Within r²SCAN, B2BaO7Sb2 in R32 is found to have a bulk modulus of 83 GPa.

Within SevenNet-l3i5 (machine-learned potential), Zn3TeSe2 in I212121 is found to have a bulk modulus of 58 GPa.

Within r²SCAN, Er2Pt in Pnma is found to have a bulk modulus of 80 GPa.

CuPd4Sn3Sr2 in P-4m2 was studied in r²SCAN, where its bulk modulus equals 83 GPa.

ZnIn2Te4 in I-42m was studied in r2SCAN+rVV10, where its bulk modulus equals 32 GPa.

HfS3Zr in C2/m was studied in r²SCAN, where its bulk modulus equals 87 GPa.

Be12Nb in Fm-3c was studied in r²SCAN, where its bulk modulus equals 130 GPa. In experiments on Be12Nb (D2b, I4/mmm), the bulk modulus is 177 GPa.

Within r2SCAN+U, α-O4TeV in P2_1/c is found to have a bulk modulus of 78 GPa.

Within r2SCAN+rVV10, Nd2RuAl3 in P63/mmc is found to have a bulk modulus of 96 GPa.

IrPd3Ge4 in Pm was studied in SevenNet-l3i5 (machine-learned potential), where its bulk modulus equals 120 GPa.

Within r²SCAN, orthorhombic zinc germanium nitride in Pna2_1 is found to have a bulk modulus of 186 GPa.

CrFe3Ru4 in P4/mmm was studied in r²SCAN, where its bulk modulus equals 230 GPa.

CoGaPdSc in F-43m was studied in r²SCAN, where its bulk modulus equals 133 GPa.

Al4InPSb4 in Cm was studied in SevenNet-l3i5 (machine-learned potential), where its bulk modulus equals 49 GPa.

NaP2S6Sb in P2_1 was studied in r²SCAN, where its bulk modulus equals 17 GPa.

Within r²SCAN, marcasite-type NiSe2 in Pnnm is found to have a bulk modulus of 78 GPa.

Within r2SCAN+rVV10, P4O9 in R-3c is found to have a bulk modulus of 22 GPa.

2H delafossite copper gallium oxide was studied in r2SCAN+U, where its bulk modulus equals 172 GPa. In experiments on CuGaO2 (delafossite, R-3m), the bulk modulus is 202 GPa (powder).

C7Ti9 in P-31m was studied in r²SCAN, where its bulk modulus equals 203 GPa.

Within r²SCAN, BaLa2Pt9 in R-3m is found to have a bulk modulus of 159 GPa.

PtSiTi in F-43m was studied in r²SCAN, where its bulk modulus equals 180 GPa.

Gd2NiMnO6 in P21/c was studied in r2SCAN+U, where its bulk modulus equals 188 GPa.

BaCrO4Y in Pnma was studied in r2SCAN+U, where its bulk modulus equals 143 GPa.

Within r²SCAN, Ca3GaZn2 in P-3m1 is found to have a bulk modulus of 39 GPa.